{"formula": "AuNiPtZn", "sg": "P4/mmm", "case": "spins ferromagnetic", "xc": "optPBE-vdW", "E_f [eV/atom]": -0.21}
{"formula": "a-ZrO2–crystalline HfVN2 interface", "xc": "r²SCAN", "remark": "a learned potential made the glass", "workfunction of the detached gate metal [eV]": 2.979, "unrelaxed W_sep [J m-2]": 2.714}
{"formula": "NiO", "sg": "Fm-3m", "xc": "SevenNet-0 (machine-learned potential)", "remark": "not the ground state", "volume [A^3/atom]": 9.4, "lab value": "volume = 9.12 Å³/atom (diffraction)"}
{"formula": "CrO6TeYb", "sg": "P-31c", "xc": "r2SCAN+U", "main component Vzz of the EFG tensor at O [×10²¹ V/m²]": 9.93, "O-site field-gradient asymmetry parameter": 0.76, "O NQCC (absolute value) [MHz]": 6.15, "O NQR frequency ν_NQR (highest line) [MHz]": 1.69}
{"formula": "Ce7TcBr12", "sg": "R-3", "xc": "r2SCAN+U", "E_f [eV/atom]": -1.90}
{"formula": "MgO8SiZn5", "sg": "Immm", "xc": "TM", "harmonic mean of the directional hole effective masses [mₑ]": 0.890}
{"formula": "aluminum-magnesium-oxygen glass (28.6 at.% Al, 14.3 at.% Mg and 57.1 at.% O)", "case": "N at the O position, mean over sites", "xc": "HSE", "remark": "this method missed its lab check; a learned potential made the glass", "unrelaxed charge transition level from E_VBM, 0 → -1 in the 0 geometry [eV]": 3.75, "0 → -1 charge transition level below the conduction band bottom, atoms fixed in the relaxed structure of charge state 0 [eV]": 1.42, "unrelaxed charge transition level from E_VBM, -1 → 0 in the -1 geometry [eV]": 0.40, "-1 → 0 charge transition level below the conduction band bottom, atoms fixed in the relaxed structure of charge state -1 [eV]": 4.74}
{"formula": "BaPdPtSb2", "sg": "I4/mmm", "xc": "r2SCAN+rVV10", "remark": "metallic, and in good metals electrons carry most of the heat", "Wiedemann–Franz estimate of the electron thermal conductivity in r2SCAN at 300 K [W/m·K]": 20, "Pugh's ductility index (B/G)": 2.46, "vl [km s⁻¹]": 3.83, "shear sound velocity [km s⁻¹]": 1.97, "mean acoustic wave velocity [km s⁻¹]": 2.21, "Debye temperature [K]": 227, "glass limit of κ_lat [W/m·K]": 0.52}
{"formula": "AuBaO2", "sg": "C2/m", "xc": "r²SCAN", "volume [A^3/atom]": 18.1}
{"formula": "CdPb5S5Se", "sg": "P3m1", "case": "+1% uniaxial strain along [0001]", "xc": "LDA", "volume [A^3/atom]": 24.1}
{"formula": "Ga3Mn2Nb3", "sg": "Immm", "xc": "r²SCAN", "volume [A^3/atom]": 15.8}
{"formula": "C3H5N4NaO6", "sg": "P21/c", "xc": "HSE", "calculated smallest direct band-gap energy Eg,dir [eV]": 4.69, "calculated SOC-corrected band gap [eV]": 4.64}
{"formula": "Cu2Hf3In3", "sg": "P-62m", "xc": "r²SCAN", "E_f [eV/atom]": -0.24}
{"formula": "Ir3Ru3W2", "sg": "Pm", "xc": "r²SCAN", "average atomic basin volume of tungsten from Bader analysis [Å^3]": 12.5, "average atomic basin volume of ruthenium from Bader analysis [Å^3]": 13.7, "average atomic basin volume of iridium from Bader analysis [Å^3]": 15.9}
{"formula": "BiHfO5Y", "sg": "Pna2_1", "xc": "r2SCAN+rVV10", "mass density [g cm⁻³]": 8.32, "formation energy with respect to competing phases [meV/atom]": 82, "cohesive energy [eV/atom]": 6.52}
{"formula": "CrFe2Pt9", "sg": "P4/mmm", "xc": "r²SCAN", "main component Vzz of the EFG tensor at Cr [×10²¹ V/m²]": -1.23, "Cr-site field-gradient asymmetry parameter": 0.00, "Cr NQCC (absolute value) [MHz]": 4.45, "Cr NQR frequency ν_NQR (highest line) [MHz]": 2.23, "main component Vzz of the EFG tensor at Fe [×10²¹ V/m²]": -0.82, "Fe-site field-gradient asymmetry parameter": 0.00}